At the r2SCAN level, Cr3 Mg2 Sc1 Se8 (R-3m) shows a 3d orbital population per Sc atom (occupied states) of 1.6, a 3d orbital population per Cr atom (occupied states) of 4.7, a normalized first moment of the occupied Cr 3d projected density of states about the VBM of -1.97 eV, a 4p orbital population per Se atom (occupied states) of 4.9 and a normalized first moment of the occupied Se 4p projected density of states about the VBM of -2.44 eV.
According to r2SCAN, Na1 O3 W1 (Pm-3m) has a ΔE_f of -2.29 eV per atom.
At the r2SCAN level, Ag1 Cd1 Ti4 (P4/mmm) shows a ΔE_f of -0.07 eV per atom.
According to r2SCAN+rVV10, Co substituting for Ir in Mg6IrBi2 (P31m) (1 in 6) has a N(E) within ~0.4 eV of E_F of 0.275 states/eV per atom, a spin polarization ratio near the Fermi energy of 0.23 % and a max. atomic spin moment m_s of 1.284 Bohr magnetons.
At the r2SCAN level, Ga5 Mn2 Nb1 (I4/mmm) shows a (ρλ)_max (worst transport axis) of 22.2 ×10⁻¹⁶ Ω m² and a degree of spin polarization of the current of 10 %.
Experimentally, RbSn2Br5 (I4/mcm) has a band gap of 3.08 eV (powder, diffuse reflectance). According to rev-vdW-DF2, RbSn2Br5 (I4/mcm) has a calculated direct band gap of 2.46 eV.
At the r2SCAN level, Mg2ZrAg3 (P4/mmm) shows a 4d orbital population per Zr atom (occupied states) of 3.2, a mean energy of the filled zirconium 4d states measured from the Fermi level of -1.65 eV, a 4d orbital population per Ag atom (occupied states) of 9.8 and a mean energy of the filled silver 4d states measured from the Fermi level of -5.27 eV.
According to r2SCAN, As2 Ba1 Rh3 (C2/m) has a 5p orbital population per Ba atom (occupied states) of 6.0, a mean energy of the filled barium 5p states measured from the Fermi level of -13.87 eV, a 4d orbital population per Rh atom (occupied states) of 8.4, a mean energy of the filled rhodium 4d states measured from the Fermi level of -2.71 eV, a 4s orbital population per As atom (occupied states) of 1.6 and a mean energy of the filled arsenic 4s states measured from the Fermi level of -11.86 eV.
According to r2SCAN, Ag3 Al8 La3 (Immm) has an Im ε_inter at ħω = 0.5 eV of 60, an Im ε_inter at ħω = 0.75 eV of 47, an Im ε_inter at ħω = 1 eV of 47, an Im ε_inter at ħω = 1.25 eV of 35, an Im ε_inter at ħω = 1.5 eV of 36 and an Im ε_inter at ħω = 2 eV of 29.
At the r2SCAN level, Cl1 La1 O4 W1 (Pnma) shows an energy above the convex hull of 11 meV per atom, an E_coh per atom of 6.39 eV per atom, a volumetric mass density of 6.26 g/cm^3 and a formation energy per atom including spin-orbit coupling of -2.877 eV per atom.
At the r2SCAN+rVV10 level, Sc2Te3 (Fddd) (at 600 K) shows a 100 × F_cubic/F_harmonic at classical thermal displacements of 27, a 4ph percentage of the scattering rate of heat-carrying modes of 9 and a coherence contribution to lattice thermal conductivity in percent of 13.
According to rVV10, Nb3 Se1 Te7 W1 (Cm) has a N(E) within ~0.4 eV of E_F of 0.658 states/eV per atom.